The (10-1) surface of Bi2NiCoO6 (space group P21/c) (ending in 2 O over O) was studied in r2SCAN meta-GGA, where its Δz of surface O (positive away from the slab center) equals -0.19 Å.
Na8Cu5O10 (space group Cm, No. 8) was studied in r2SCAN meta-GGA, where its largest local moment equals 0.60 μ_B, its Js equals 0.00 T and its energy change from FM to the most stable non-FM ordering equals -9 meV per magnetic atom.
Within isotropic Eliashberg theory in r2SCAN, MoB3 (space group R-3m) is found to have an isotropic Migdal–Eliashberg critical temperature of 0.0 K.
LaPtSbO6 (space group P-31m, No. 162) was studied in DFT (PBEsol), where its conduction-band effective mass equals 0.65 m_0.
Within r2SCAN meta-GGA, Cs2TlSc3F12 (space group R-3m, No. 166) is found to have a per-atom electron population of the occupied Cs(5p) states of 6.0, a Cs 5p-band center vs. VBM (occupied states) of -5.79 eV, a per-atom electron population of the occupied Tl(6s) states of 1.9, a Tl 6s-band center vs. VBM (occupied states) of -1.48 eV, a per-atom electron population of the occupied Tl(6p) states of 0.4 and a Tl 6p-band center vs. VBM (occupied states) of -2.81 eV.
Within SevenNet-l3i5 (machine-learned potential), Cd5OS4 (space group I-4m2, No. 119) is found to have a lowest optical-branch frequency at the BZ center (negative for an imaginary mode) of 36.36 cm-1.
osmium diantimonide (space group Pnnm, No. 58) was studied in LAK, where its formation energy from the elements equals 0.01 eV atom⁻¹. Experimentally, it has a formation enthalpy of -22.2 kJ/mol (powder, high-temperature direct synthesis calorimetry).
Within HSE06 with spin–orbit coupling, n-type conduction in iron diarsenide (space group Pnnm, No. 58) is found to have a thermoelectric power at 600 K and a carrier density of 1e+18 cm⁻³ of -678 μV K⁻¹, a thermoelectric power at 600 K and a carrier density of 1e+19 cm⁻³ of -480 μV K⁻¹, a thermoelectric power at 600 K and a carrier density of 1e+20 cm⁻³ of -285 μV K⁻¹ and a thermoelectric power at 600 K and a carrier density of 1e+21 cm⁻³ of -120 μV K⁻¹.
Ir substituting for Mn in τ-MnAl (space group P4/mmm) (1 in 16) was studied in DFT (PBEsol), where its energy of substitution equals -1.04 eV.
CaTiW(PO4)3 (space group Cc) was studied in r2SCAN+U shifted to the HSE06 gap, where its refractive index for 589 nm light polarised parallel to the b-axis equals 1.85, its RI at 589 nm (vibration direction 14° from a) equals 1.89 and its principal refractive index at 589 nm (axis inclined 20° to c) equals 1.96.
Within r2SCAN+rVV10 with HSE06 band edges, Pnnm RuP2(010) on Fm-3m CaO(100) is found to have a valence band offset Ev(film) − Ev(substrate) of -0.03 eV and a conduction band offset Ec(film) − Ec(substrate) of -4.29 eV.
Cs3DyEr2Te6 (space group C2/m, No. 12) was studied in r2SCAN+rVV10, where its mh* along b equals 0.37 m_0, its mh* along a equals 0.37 m_0 and its effective hole mass along the ab-plane normal equals 2.8 m_0.
ZnCo2SbO6 (space group P1) was studied in r2SCAN+U, where its stiffness coefficient c24 equals 14.6 GPa, its stiffness coefficient c25 equals 0.9 GPa, its stiffness coefficient c26 equals 1.8 GPa, its stiffness coefficient c34 equals 4.5 GPa, its stiffness coefficient c35 equals -8.4 GPa and its stiffness coefficient c36 equals 2.1 GPa.
Within r2SCAN with HSE06 band edges, Fe vacancy in FeSi4As4 (space group P1) is found to have a 0–0 transition energy for hole capture starting from charge state -1 of 1.30 eV, a lattice relaxation energy for hole capture by the -1 charge state of 0.14 eV, a mean energy of the phonons coupled to hole capture by a centre of charge -1 of 27 meV, a lower-bound Huang-Rhys factor for capture of a hole by the defect with charge -1 of 5.0, a classical energy barrier for hole capture by multiphonon emission at charge -1 of 2.48 eV and an Eem (radiative h⁺ capture, initial charge -1) of 1.16 eV.
Within PET-OMAD-S (machine-learned potential), Sr6SeTe5 (space group C2/m, No. 12) (remark: without LO-TO splitting) is found to have a highest Γ-point phonon frequency of 150 cm-1.
La2FeScSe6 (space group Fm-3m, No. 225) (at 2 GPa) was studied in CHGNet 0.3.0 (machine-learned potential), where its atomic volume equals 22.3 Å³/atom.
Within r2SCAN meta-GGA, Sr2ZnF6 (space group Cmce) is found to have an energy separation between the two highest valence bands of 0.00 eV.
Within r2SCAN meta-GGA, Cu2SeS (space group I-42d) is found to have a Vzz(S) of -0.24 ×10²¹ V/m², an electric field gradient asymmetry η at the sulfur nucleus of 0.00, an absolute value of the nuclear quadrupole coupling constant of sulfur of 0.410 MHz and a S NQR frequency ν_NQR (highest line) of 0.205 MHz.
The (10-11) facet of Sr9In3O2 (space group P-3m1, No. 164) (terminated by Sr over SrIn3 and, on the other side, terminated by Sr6O2 over Sr) was studied in r2SCAN meta-GGA, where its averaged surface energy E_surf equals 0.54 J m-2 and its mean surface stress (fxx + fyy)/2 (tension positive) equals 0.5 N/m.
Li2MgI2Br2 (space group Cmmm, No. 65) was studied in r2SCAN+rVV10, where its ΔE_hull equals 19 meV atom⁻¹, its E_coh per atom equals 3.06 eV atom⁻¹, its density equals 4.03 g/cm3 and its formation energy with SOC equals -1.487 eV atom⁻¹.
hexagonal antiperovskite Ba3BiN was studied in strained cells' levels (r2SCAN, without spin-orbit coupling), where its hole deformation potential equals 1.5 eV.
Within WC, TiRu2 (space group Fd-3m, No. 227) is found to have a mean density of states in a window of roughly ±0.2 eV centred on EF of 1.228 states/eV per atom.
AgGa5Te8 (space group C2, No. 5) was studied in HSE06 with spin–orbit coupling, where its thermopower S (undoped, best-conducting direction, 600 K) equals -328 μV K⁻¹, its thermopower S (undoped, best-conducting direction, 900 K) equals -257 μV K⁻¹, its thermoelectric power of the undoped crystal along its second-best conducting axis at 300 K equals -407 μV K⁻¹, its thermoelectric power of the undoped crystal along its second-best conducting axis at 600 K equals -225 μV K⁻¹ and its thermoelectric power of the undoped crystal along its second-best conducting axis at 900 K equals -164 μV K⁻¹.
An O substitutional on P in Sr2ZnP2 (space group Cmc21, No. 36) (site 4a at 0 0.44 0.8) was studied in HSE06 hybrid DFT, where its (+1/0) charge transition level above the VBM equals 1.37 eV, its (+1/0) charge transition level below the CBM equals 0.18 eV, its (0/-1) charge transition level above the VBM equals 1.40 eV and its (0/-1) charge transition level below the CBM equals 0.15 eV.
MnCo2ZnN (space group P4/mmm, No. 123) was studied in r2SCAN meta-GGA, where its absolute value of the nuclear quadrupole coupling constant of cobalt equals 42.4 MHz, its Co NQR frequency ν_NQR (highest line) equals 8.96 MHz, its Vzz(Zn) equals 0.25 ×10²¹ V/m², its electric field gradient asymmetry η at the zinc nucleus equals 0.00, its absolute value of the nuclear quadrupole coupling constant of zinc equals 0.737 MHz and its Zn NQR frequency ν_NQR (highest line) equals 0.221 MHz.
niobium tetrabromide (space group C2/m, No. 12) (at 300 K) was studied in r2SCAN+rVV10, where its median speed of heat-carrying phonons along the lowest-κ direction equals 0.98 km s⁻¹ and its median phonon lifetime (heat-carrying modes, minimum-κ direction) equals 12 ps.
Within HSE06 with spin–orbit coupling, holes in CdInAsS (space group R3m) is found to have a thermoelectric power at 600 K and a carrier density of 1e+18 cm⁻³ of 496 μV K⁻¹, a thermoelectric power at 600 K and a carrier density of 1e+19 cm⁻³ of 305 μV K⁻¹, a thermoelectric power at 600 K and a carrier density of 1e+20 cm⁻³ of 153 μV K⁻¹ and a thermoelectric power at 600 K and a carrier density of 1e+21 cm⁻³ of 64 μV K⁻¹.
Within DFT (PBEsol), NaCl-type indium monotelluride (+2% uniaxial strain along [110]) is found to have a reflectivity at 589 nm of 55.51 %, a refractive index at a wavelength of 589 nm of 4.732, a k (589 nm) of 3.112, a refractive index at a wavelength of 193 nm of 1.189 and a k (193 nm) of 2.207.
Within r2SCAN+rVV10, C6H11NO2 (space group P-1, No. 2) is found to have a bulk modulus K of 17 GPa.
A S vacancy in Li4Ca4Si2S5 (space group P-3m1, No. 164) was studied in the study of a defect in HSE06 (with r2SCAN's lattice and size correction), where its donor level below the CBM (HSE06) equals 0.83 eV and its ionisation energy of the defect's deepest level with respect to the nearer band edge (HSE06) equals 0.64 eV.
Within r2SCAN meta-GGA, TmAu2 (space group I4/mmm) is found to have a real relative permittivity (n² − k²) at 633 nm of 4.7 and an imaginary part of the dielectric function at 633 nm of 25.
Within HSE06 hybrid DFT, HfNb3C2N2 (space group P3m1, No. 156) is found to have a calculated Eg of 0.00 eV.